formula & symmetry & system & theory & remark & result & measured \\
\hline
FeS6F2 & P-1, no. 2 & spins ferromagnetic & rev-vdW-DF2 & - & net magnetic moment μ 0.44 μB/atom & - \\
uranium monobismuthide & R-3m, no. 166 & - & r2SCAN+rVV10 & - & average volume per atom 33.0 Å³ per atom & UBi (Fm-3m): volume = 32.22 Å³/atom (diffraction) \\
C4H3N3 & Pc, no. 7 & +4.5% uniaxial strain along [001] & r2SCAN+D3(BJ) & doubtful & hole effective mass (harmonic mean over directions) 4.982 mₑ & - \\
Ru3Fe & Pmmn, no. 59 & - & r2SCAN & - & heat of formation 0.09 eV/atom & - \\
CrW2 & Cmcm, no. 63 & - & PBEsol+DMFT at 600 K with a fixed double counting, paramagnetic & - & DMFT-calculated electronic gap of the paramagnet 0.0 eV; effective mass enhancement from dynamical mean-field theory 1.11; Sommerfeld coefficient γ per formula unit from DMFT 4.2 mJ/(mol K²); largest instantaneous local magnetic moment along one axis from DMFT 1.84 μB; largest PM-state long-lived site magnetic moment along one axis calculated with DMFT 0.12 μB & - \\
Zn3Ag6F14 & P3, no. 143 & - & r2SCAN & - & valence-band effective DOS at room temperature 1.2e+21 cm^-3; splitting between the top valence band and the next same-spin band 0.00 eV; energy distance to the opposite-spin VBM 0.06 eV & - \\
MgLa2O2Se2 & Ibam, no. 72 & - & r2SCAN & - & r2SCAN-calculated ε_inf 5.05 & - \\
Mn9Ta2Sc & R-3m, no. 166 & - & r2SCAN & - & N(EF) with SOC 0.64 per eV per atom; cohesive energy with SOC 4.02 eV/atom & - \\
strontium fluorapatite & P6_3/m, no. 176 & Sr hopping between interstitial positions, ion charge: 2, path: the easiest & HSE06 on a learned potential's paths & - & activation barrier for hopping 1.35 eV & - \\
Ni2Lu Laves phase & Fd-3m, no. 227 & - & HSEsol & - & N(E) within ~0.2 eV of EF 0.374 states/eV per atom & - \\
HgAg2GeSe3Te & Cm, no. 8 & at 3 GPa & HSE12 & - & theoretical E_gap 0.83 eV & - \\
Hg3CdTe4 & P-4m2, no. 115 & - & PET-MAD-S 1.6 (machine-learned potential) & - & average volume per atom 35.5 Å³ per atom & - \\